According to r²SCAN+rVV10, SbO2H5Cl6 (C2/c) has a first-order pressure coefficient of the electronic gap of -78.7 meV/GPa, a theoretical bandgap volume deformation potential αV of 1.04 eV, a theoretical aV (lowest direct gap) of 1.04 eV and a modulus of hydrostatic compression of 13.2 GPa. At the r2SCAN level, wolframite-type InVO4 (P2/c, #13) shows a first-order pressure coefficient of the electronic gap of 9.4 meV/GPa, a theoretical bandgap volume deformation potential αV of -1.66 eV, a theoretical aV (lowest direct gap) of -1.66 eV and a modulus of hydrostatic compression of 176 GPa. In the lab, InVO4 (Cmcm) shows a bulk modulus of 69 GPa (powder, synchrotron X-ray diffraction in a diamond-anvil cell). In the lab, InVO4 (phase II) shows a pressure slope of the gap of 13.5 meV/GPa (optical absorption). At the r2SCAN level, MgSc2O4 (Fd-3m) shows a first-order pressure coefficient of the electronic gap of 5.4 meV/GPa, a theoretical bandgap volume deformation potential αV of -0.84 eV, a theoretical aV (lowest direct gap) of -0.84 eV and a modulus of hydrostatic compression of 156 GPa. According to r²SCAN+rVV10, monoclinic RbSrNbS4 (P2_1/m, #11) has a first-order pressure coefficient of the electronic gap of -64.0 meV/GPa, a theoretical bandgap volume deformation potential αV of 1.30 eV, a theoretical aV (lowest direct gap) of 1.08 eV and a modulus of hydrostatic compression of 20.3 GPa. At the r2SCAN level, cubic CaCu3Ga2Sb2O12 (Pn-3, #201) shows a first-order pressure coefficient of the electronic gap of 6.5 meV/GPa, a theoretical bandgap volume deformation potential αV of -1.34 eV, a theoretical aV (lowest direct gap) of -7.72 eV, a logarithmic derivative of the magnetic moment with respect to volume of 0.04 and a modulus of hydrostatic compression of 208 GPa. According to r²SCAN+rVV10, triclinic P4O7S (P-1, #2) has a first-order pressure coefficient of the electronic gap of -153 meV/GPa, a theoretical bandgap volume deformation potential αV of 1.78 eV, a theoretical aV (lowest direct gap) of 1.79 eV and a modulus of hydrostatic compression of 11.6 GPa. At the r²SCAN+rVV10 level, BaLaCuTe3 (Pnma) shows a first-order pressure coefficient of the electronic gap of -38.0 meV/GPa, a theoretical bandgap volume deformation potential αV of 1.40 eV, a theoretical aV (lowest direct gap) of 1.40 eV and a modulus of hydrostatic compression of 36.7 GPa. At the r2SCAN level, rhombohedral Mg2Al3MoS8 (R-3m, #166) shows a first-order pressure coefficient of the electronic gap of -15.1 meV/GPa, a theoretical bandgap volume deformation potential αV of 1.31 eV, a theoretical aV (lowest direct gap) of 1.50 eV, a logarithmic derivative of the magnetic moment with respect to volume of 0.18 and a modulus of hydrostatic compression of 86.9 GPa.